Experimental results

formula	conventional cell volume (experimental) [Å³]
AgF2 (Pbca, 12 atoms per cell, diffraction)	163